Ni4 Sc1 Zn8 (I4/mmm), element: Sc | r2SCAN, harmonic, at constant volume | harmonic heat capacity at 298 K by r2SCAN 306 J/(mol K)
Ag1 Hf1 Mg1 Ti1 (Cmm2) | PBEsol+DMFT | electronic heat capacity coefficient γ 4.836 mJ/(mol K²)
Co6PtGe4 (P3m1), +3% biaxial strain in the (0001) plane | PBEsol+DMFT | electronic heat capacity coefficient γ 69.33 mJ/(mol K²)
Ga2 Mg1 N4 Sn1 (I$\bar{4}$2m) | r²SCAN | isochoric heat capacity (50 K) 16.8 J/(mol K) | isochoric heat capacity (100 K) 52.0 J/(mol K) | isochoric heat capacity (200 K) 107.2 J/(mol K) | isochoric heat capacity (298 K) 143.2 J/(mol K) | isochoric heat capacity (600 K) 181.6 J/(mol K) | isochoric heat capacity (1000 K) 192.8 J/(mol K)
Al3 C3 Mo2 Nb4 (C2/c) | r²SCAN | energy above hull 78 meV/atom | cohesive energy 6.35 eV/atom | states at Fermi level 0.34 per eV per atom | unenhanced Sommerfeld coefficient 9.7 mJ/(mol K²) | density 6.70 g/cm³
Mo2 Nb1 Se4 Te2 (P3m1) | PBEsol+DMFT | electronic heat capacity coefficient γ 21.861 mJ/(mol K²)
delafossite copper scandium oxide (CuScO2) (R$\bar{3}$m) | r²SCAN | volume at 300 K 12.81 Å³/atom | density at 300 K 4.55 g/cm³ | static bulk modulus 143 GPa | bulk modulus at 0 K 140 GPa | bulk modulus at 300 K 139 GPa | heat capacity at constant pressure at 300 K 78.8 J/(mol K) [expt.: volume 12.75 Å³/atom (diffraction)]
Al1 Cu1 (Pmma) | r²SCAN | mean linear thermal expansion coefficient at 300 K 14.85 10⁻⁶/K | mean Grüneisen parameter at 300 K 2.000 | heat capacity at constant pressure at 300 K 46.86 J/(mol K) | entropy at 298.15 K 56.50 J/(mol K) [expt.: Al1 Cu1 (C2/m): linear thermal expansion coefficient 11.9 10⁻⁶/K, heat capacity 48.2 J/(mol K) (298 K)]
Hf6MnCo5 (Cmmm) | r²SCAN | energy above hull 28 meV/atom | cohesive energy 5.76 eV/atom | states at Fermi level 0.47 per eV per atom | unenhanced Sommerfeld coefficient 13.3 mJ/(mol K²) | density 12.44 g/cm³ | formation energy with spin-orbit coupling -0.351 eV/atom
Hf5PdZn4 (P4/mmm) | r²SCAN | energy above hull 42 meV/atom | cohesive energy 4.48 eV/atom | states at Fermi level 0.43 per eV per atom | unenhanced Sommerfeld coefficient 10.1 mJ/(mol K²) | density 11.79 g/cm³ | formation energy with spin-orbit coupling -0.300 eV/atom
LaCr2P2 (I4/mmm) | PBEsol+DMFT | electronic heat capacity coefficient γ 32.405 mJ/(mol K²)
La3 N1 Se2 (C2/c) | r2SCAN+rVV10 | energy above hull 77 meV/atom | cohesive energy 5.79 eV/atom | states at Fermi level 0.42 per eV per atom | unenhanced Sommerfeld coefficient 6.00 mJ/(mol K²) | density 6.61 g/cm³
L12 TaRh$_3$ | r²SCAN | heat capacity at constant pressure at 300 K 97.2 J/(mol K) | specific heat at 300 K 0.199 J/(g K) | electrons part of heat capacity 1.6 J/(mol K)
Mg1 Rh1 Sn4 (I4/mcm) | r²SCAN | energy above hull 59 meV/atom | cohesive energy 3.58 eV/atom | states at Fermi level 0.45 per eV per atom | unenhanced Sommerfeld coefficient 6.36 mJ/(mol K²) | density 7.46 g/cm³ | formation energy with spin-orbit coupling -0.206 eV/atom
Ag5 La4 Sr1 (P4/mmm) | r²SCAN | energy above hull 16 meV/atom | cohesive energy 3.44 eV/atom | states at Fermi level 0.73 per eV per atom | unenhanced Sommerfeld coefficient 17.1 mJ/(mol K²) | density 6.97 g/cm³
Hf1 N1 Ti2 (Cmmm) | PBEsol+DMFT | electronic heat capacity coefficient γ 3.856 mJ/(mol K²)